DFT results

Q: What does SCAN give for B2 rubidium iodide?
A: The V/N is 43.1 Å³/atom.
When RbI (Fm-3m) is measured, the volume is 49.21 Å³/atom (diffraction).

Task: estimate the PBEsol result for β-AgI (P63mc) (at 2 GPa).
Answer: change in cell volume -4.992 %

Task: estimate the r2SCAN result for NbSiP (P4/nmm).
Answer: total magnetic moment per atom 0.00 μB per atom

Q: What does PET-OMAD-S (machine-learned potential) give for AlIn₂P₂Sb (I4̄m2)?
A: The ΔE_f is -0.22 eV/atom.

Task: estimate the r2SCAN result for rhombohedral Sn₂K₂O₃.
Answer: ΔE_f -1.58 eV/atom

Task: estimate the SevenNet-0 (machine-learned potential) result for L1₁-ordered CuPt (uniaxial strain ∥ [0001]: +4.5%).
Answer: lowest zone-center optical phonon frequency (negative if imaginary) 76.85 1/cm

Task: estimate the PET-OMAD-S (machine-learned potential) result for NiAs-type SnAu (under biaxial strain of +3% in the (112̄0) plane).
Answer: ΔE vs. the undeformed cell 12.02 meV per atom and mean in-plane stress (negative in compression) 2.720 GPa

Task: estimate the r²SCAN+rVV10 result for PtBiSe (P3̄m1).
Answer: theoretical density 10.38 g/cm3, signed distance to the hull of all other phases (positive above) 180 meV per atom, E_coh 4.00 eV/atom and D(E_F) 0.47 per eV per atom

Task: estimate the r2SCAN result for PaLiO₃ (R3c).
Answer: V/N 13.2 Å³/atom

Task: estimate the r2SCAN result for SrGeS₂ (P2₁/m).
Answer: theoretical density 3.19 g/cm3 and signed distance to the hull of all other phases (positive above) 40 meV per atom

Task: estimate the r²SCAN+U result for PdCoF₄ (I4₁md).
Answer: largest altermagnetic splitting between spin-up and spin-down bands 0.27 eV, average altermagnetic spin splitting 0.044 eV and energy of the lowest non-altermagnetic order relative to the lowest altermagnetic order 8.3 meV per magnetic atom

Task: estimate the PBEsol result for Co₂LiGe (Fm3̄m) (compare: mixture).
Answer: V_PBEsol 10.54 Å³/atom and PBEsol formation energy -0.250 eV/atom
As measured, it has a volume of 11.41 Å³/atom (diffraction).

Q: What does PBE give for InPtLa₂(331) (Fm3̄m) (remark: perhaps lowered by a distortion)?
A: The surface formation energy is 0.51 J/m^2.

Q: What does PET-MAD-S 1.6+D3(BJ) (machine-learned potential) give for a sheet of HfZrS2Se2 (P2/m) (1 layer)?
A: The cleavage energy is 0.34 J/m^2.

Q: What does PBE0@PBE give for LiPN₂ (I4̄2d) (at 5 GPa)?
A: The computed bandgap is 5.77 eV.

Task: estimate the r2SCAN result for Ag₂Tl₄Se₃ (C2/m).
Answer: ΔE_f -0.34 eV/atom

Task: estimate the r2SCAN result for the (101) surface of TaCrSi (Pnma).
Answer: surface formation energy 2.73 J/m^2

Task: estimate the r2SCAN result for NbHf₂C₂N (P3m1) (remark: without LO-TO splitting).
Answer: top zone-centre optical mode 635 1/cm

Task: estimate the PET-OMat-S (machine-learned potential) result for ordered Cd₀.₂₅Zn₀.₇₅O (P4̄m2).
Answer: B_0 118 GPa

Q: What does HSE06 give for PdS2Cl6 (C2/m)?
A: The computed bandgap is 2.40 eV.

Q: What does PBE give for Rb₄Br₃F (Pm3̄m)?
A: The ΔE_f is -1.96 eV/atom.

Task: estimate the HSE06 result for YAlSeO6 (P312).
Answer: computed bandgap 4.97 eV

Q: What does r²SCAN+rVV10 give for BiMgLi (P6₃mc)?
A: The theoretical density is 5.21 g/cm3, the signed distance to the hull of all other phases (positive above) is 66 meV per atom and the E_coh is 2.45 eV/atom.

Q: What does r2SCAN give for CdRuZr₂ (Fm3̄m)?
A: The theoretical density is 8.49 g/cm3, the signed distance to the hull of all other phases (positive above) is 190 meV per atom, the E_coh is 4.92 eV/atom and the D(E_F) is 0.72 per eV per atom.

Task: estimate the PBEsol result for Pd₂ThLu (Amm2).
Answer: total magnetic moment per atom 0.00 μB per atom

Task: estimate the LDA result for zircon-type lutetium orthovanadate.
Answer: computed bandgap 2.95 eV
Experimentally, it has a band gap of 3.79 eV (normal-incidence reflectance maximum).

Q: What does LDA give for IrAg (P4/mmm) (remark: doubtful: the cell and its end members may not have kept one structure)?
A: The enthalpy of mixing ΔH_mix with respect to pure Fm3̄m iridium and Fm3̄m silver is 594.5 meV per atom.

Q: What does r²SCAN+rVV10 give for ordered ThSi₀.₅Ge₀.₅ (Pmc2₁)?
A: The computed bandgap is 0.00 eV.

Q: What does PET-OMat, quasi-harmonic to first order (on a structure that the potential relaxed and DFT didn't) give for MnO (manganese(II) oxide) (P6₃/mmc)?
A: The MLIP-predicted CLTE at T = 300 K, averaged over the three axes is 13.9 ppm/K, the average coefficient of linear thermal expansion between 300 and 1000 K from a machine-learned interatomic potential is 15.1 ppm/K, the axial thermal expansivity along a at T = 300 K using a machine-learned force field is 15.3 ppm/K, the coefficient of thermal expansion in the b direction at 300 K calculated with a machine learning interatomic potential is 15.3 ppm/K and the axial thermal expansivity (1/c)(dc/dT) at 300 K from an ML potential is 10.9 ppm/K.
In experiments on MnO (Fm-3m), the linear thermal expansion coefficient is 12.7 10⁻⁶/K (293 K) and the linear thermal expansion coefficient is 11.5 10⁻⁶/K (295 K, compiled room-temperature measurements). In experiments on MnO (NaCl type, Fm-3m), the linear thermal expansion coefficient is 14.1 10⁻⁶/K (mean coefficient on heating, labelled alpha-1000).

Q: What does r2SCAN give for NaBiSe2 (C2/c)?
A: The total magnetic moment per atom is 0.00 μB per atom.

Q: What does r2SCAN give for V₄Rh₃InO₁₆ (P2/m)?
A: The V/N is 12.3 Å³/atom.

Task: estimate the PBEsol result for B2 MgAg (Pm-3m).
Answer: theoretical density 6.195 g/cm3, mean nearest-neighbour distance 2.844 Å, cell parameter a 3.284 Å and mean distance between the magnesium site and the 8 closest atoms 2.844 Å
As measured, MgAg (Pm-3m) has a density of 6.089 g/cm³ (beta', single crystal, 150 K) and a = 3.32 Å (B2).